First-principles data

tetragonal Tl2PdBr4Cl2 (I4/mmm) by PET-MAD-S 1.6 (machine-learned potential) -> average volume per atom 28.9 A^3/atom
trigonal Mo7ScZn24O40 (P3), no spin by r²SCAN -> average volume per atom 11.9 A^3/atom
monoclinic TiZr2Cu3N6 (C2/m) by HSE06 -> average volume per atom 11.0 A^3/atom
TaPdCu4 (F-43m) by r²SCAN -> average volume per atom 12.8 A^3/atom
Li2CuP4O12 (P-1) by r²SCAN -> average volume per atom 11.8 A^3/atom
NaAgI6 (P-1) by PBEsol -> average volume per atom 40.9 A^3/atom
orthorhombic Au5Ca6P (Cmmm) by r²SCAN -> average volume per atom 23.2 A^3/atom
monoclinic NpLa2Cs3S6 (C2/m) by r²SCAN+rVV10 -> average volume per atom 31.7 A^3/atom
WRuAl (P3112) by r²SCAN+D3(BJ)+SOC -> average volume per atom 14.4 A^3/atom
monoclinic WGdN3 (P21/m) by r²SCAN -> average volume per atom 15.8 A^3/atom
hexagonal W2VN3 (P-62c) by PBEsol -> average volume per atom 9.5 A^3/atom
CdSn0.75Ge0.25As2 (I-42d), random alloy by r²SCAN+rVV10 -> average volume per atom 27.2 A^3/atom
monoclinic Cu8Co4Fe (C2/m), at 8 GPa by r²SCAN -> average volume per atom 10.9 A^3/atom
orthorhombic NiPd (Cmcm), spins alternating (100) planes by PBEsol -> average volume per atom 12.7 A^3/atom
triclinic C20H17ClN2O4 (P1), at 4 GPa by HSE06+D3 -> average volume per atom 8.3 A^3/atom [measured: C20H17ClN2O4 (P1) at ambient pressure: volume 10.29 Å³/atom (296 K, diffraction)]
rhombohedral ScMgS2 (R-3m) by r²SCAN+D3(BJ)-ATM -> average volume per atom 17.4 A^3/atom
cubic IrMo3 (Pm-3n) by HSE06 -> average volume per atom 15.1 A^3/atom
orthorhombic Bi2TeO6 (Cmce) by r²SCANh -> average volume per atom 13.3 A^3/atom
Cs2CoS2F (P-3m1), +0.75% uniaxial strain along [0001] by PBEsol -> average volume per atom 21.2 A^3/atom
RuMo4Ni (P3m1) by r²SCAN -> average volume per atom 14.7 A^3/atom
trigonal Ga4TeS3 (P3m1) by optB88-vdW -> average volume per atom 25.0 A^3/atom
monoclinic SnCdNa2S4 (C2) by rev-vdW-DF2 -> average volume per atom 26.7 A^3/atom
hexagonal Y3O2NS (P63/mmc) by HSE06 -> average volume per atom 16.7 A^3/atom
tetragonal Fe5Nb2TaB2 (P4/mbm) by r²SCAN -> average volume per atom 11.5 A^3/atom
tetragonal Bi5Rh5Nb4 (I-4) by r²SCAN -> average volume per atom 21.9 A^3/atom
tetragonal Ni5SiAs (P4/mmm), -0.5% uniaxial strain along [001] by SCAN+rVV10 -> average volume per atom 11.3 A^3/atom
CoNi14In (Amm2) by r²SCAN -> average volume per atom 11.1 A^3/atom
BaCaSbH (P-6m2) by PBEsol -> average volume per atom 27.3 A^3/atom
monoclinic cadmium aluminum oxide (P21/m) by r²SCAN -> average volume per atom 10.2 A^3/atom
rhombohedral ZrSi4C5 (R3m) by PET-OMat-S (machine-learned potential) -> average volume per atom 11.6 A^3/atom
Li4Co7O16 (P21) by vdW-DF2 -> average volume per atom 10.2 A^3/atom
triclinic NbAg2KBr8 (P-1) by r²SCAN+rVV10 -> average volume per atom 30.4 A^3/atom